DFT results

When orthorhombic Y5HfZn6 (Immm) is calculated with r²SCAN, the cohesive energy with spin-orbit coupling is 3.27 eV/atom. When tetragonal Mn3Ge (I4/mmm) is calculated with r²SCAN, the volume is 12.8 Å³ per atom. When rhombohedral Y7H2O7F5 (R3) is calculated with r²SCAN+U, at the ground state's structure, the estimated depth of Ce³⁺'s 5d level below the conduction band is 0.97 eV. We ran r²SCAN+rVV10 on tetragonal Ag2ScGaSe4 (I-4) and found that its hole mass (in the ab plane) is 3.5 m_e and its hole mass (along c) is 2.9 m_e. We ran vdW-DF3-opt1 on rhombohedral PbZn4SSe4 (R3m) and found that its formation energy is -0.59 eV per atom. We ran GGA-PBEsol on orthorhombic holmium orthoferrite and found that its electronic permittivity is 15.7. When orthorhombic MgAlCrS4 (Imma) (at T = 300 K) is calculated with r²SCAN, the lattice thermal conductivity is 15 W/(m K), the isotopically pure lattice thermal conductivity is 15 W/(m K), the lattice thermal conductivity in 100 nm grains is 7.4 W/(m K), the lattice thermal diffusivity is 7.7 mm²/s, the isochoric heat capacity is 1.91 MJ/(m³ K) and the heat capacity weighted anharmonic linewidth percent of frequency is 0.78. We ran AM05 on NaPbCoH6 (F-43m) and found that its theoretical smallest direct gap is 1.244 eV. When orthorhombic Ru2Ir2Co (Immm) is calculated with GGA-PBEsol, the volume is 13.1 Å³ per atom. When InGa2BP4 (R3m) (-0.5% biaxial strain in the (0001) plane) is calculated with GFN1-xTB (tight binding), the lowest optical phonon at the zone centre (negative if imaginary) is 42.88 cm⁻¹. We ran r²SCAN+rVV10 on η-manganese(II) nitride and found that its density of states within about 0.4 eV of the Fermi level is 0.318 states/eV per atom and its largest spin moment on one atom is 3.503 μB. In the lab, it shows an ordered moment of 3.4 μB (for Mn, 11 K, neutron powder diffraction). When tetragonal Ta5As4 (I4/m) is calculated with r²SCAN, the theoretical band gap with spin-orbit coupling is 0.00 eV. When orthorhombic Tb3Co2Zn3 (Cmcm) is calculated with r²SCAN, the formation energy is -0.24 eV per atom. When free holes in NaScSi2O6 pyroxene is calculated with r²SCAN + SOC, the Seebeck coefficient at 600 K (doping 1e+18 per cm³) is 729 μV/K, the Seebeck coefficient at 600 K (doping 1e+19 per cm³) is 531 μV/K, the Seebeck coefficient at 600 K (doping 1e+20 per cm³) is 337 μV/K and the Seebeck coefficient at 600 K (doping 1e+21 per cm³) is 167 μV/K. We ran r²SCAN+rVV10 on tetragonal Cu2Hg2SnSe5 (P4/mmm) and found that its volume is 23.1 Å³ per atom. When tetragonal MgFeO2 (P4/mmm) is calculated with GGA-PBEsol, the elastic constant C12 is 117.0 GPa, the elastic constant C13 is 126.4 GPa, the elastic constant C33 is 243.5 GPa, the elastic constant C44 is 97.45 GPa, the largest spin moment on one atom is 3.485 μB and the Poisson's ratio (Hill average) is 0.293. We ran r²SCAN, harmonic on vanadium aluminum carbide MAX phase (P63/mmc) (element: Al) and found that its root-mean-square displacement of Al along one axis at 298 K by r2SCAN is 0.071 Å. When a sheet of PbFI is calculated with r²SCAN, the lowest optical phonon at the zone centre (negative if imaginary) is 39.92 cm⁻¹. We ran r²SCAN on a (001)-oriented surface of monoclinic Ti3GeSiN6 (P21/m) and found that its work function is 5.11 eV. When rhombohedral NiAlO3 (R-3) is calculated with r²SCAN, the volume is 8.8 Å³ per atom. We ran r²SCAN+SOC on a (101)-oriented surface of tetragonal Ca2Rh (I4/mcm) (11.5 Å thick) and found that its work function is 2.92 eV. When Cs2CoMnSe4 (C2/c) is calculated with r²SCAN+rVV10, the formation energy is -0.95 eV per atom. We ran GGA-PBEsol on tetragonal Y2PtO2 (I4/mmm) and found that its lowest optical phonon at the zone centre (negative if imaginary) is 46.85 cm⁻¹. When Zr4MnFe3 (P4/mmm) is calculated with r²SCAN, the density of states within about 0.4 eV of the Fermi level is 0.588 states/eV per atom. When antiperovskite Sr3SbN is calculated with r²SCAN, the formation energy is -1.13 eV per atom. When cubic tungsten dinitride (Fd-3m) is calculated with r²SCAN + SOC (remark: The undoped crystal's own electrons and holes change the coefficient by 10 μV/K or more up to 10¹⁸ per cm³ at 900 K, and the second set's often at heavier doping and lower temperature too. Those values hang on the gap, and on giving electrons and holes the same relaxation time. r2SCAN usually makes a gap too narrow. HSE06 gives these bands a gap of 1.36 eV), the undoped Seebeck coefficient with scattering by density of states (600 K) is -722 μV/K and the undoped Seebeck coefficient with scattering by density of states (900 K) is -479 μV/K. We ran r²SCAN on Ni2AgGa (P4/mmm) and found that its interband ε2 (0.5 eV) is 44, its interband ε2 (0.75 eV) is 83, its interband ε2 (1 eV) is 69, its interband ε2 (1.25 eV) is 42, its interband ε2 (1.5 eV) is 27 and its interband ε2 (2 eV) is 16. We ran r²SCAN on rhombohedral Na3Ag(NO3)4 (R32) and found that its formation energy is -0.82 eV per atom. When trigonal LiYMg8 (P3m1) is calculated with r²SCAN, the shear modulus is 19 GPa and the Young's modulus is 48 GPa. We ran r²SCAN+rVV10 on monoclinic Y4BiTe2Se (P2/m) and found that its states at Fermi level with spin-orbit coupling is 0.43 per eV per atom. When ZrRhGa (P-62m) is calculated with r²SCAN, the density is 8.63 g/cm³, the energy above competing phases is -27 meV/atom, the cohesive energy is 5.56 eV/atom and the states at Fermi level is 0.51 per eV per atom. We ran r²SCAN + SOC on free holes in rhombohedral TiTa(PO4)3 (R3c) (remark: The holes are so heavy that they may hop rather than move in bands, which the calculation assumes) and found that its Seebeck coefficient at 900 K (doping 1e+18 per cm³) is 822 μV/K, its Seebeck coefficient at 900 K (doping 1e+19 per cm³) is 624 μV/K, its Seebeck coefficient at 900 K (doping 1e+20 per cm³) is 425 μV/K and its Seebeck coefficient at 900 K (doping 1e+21 per cm³) is 228 μV/K.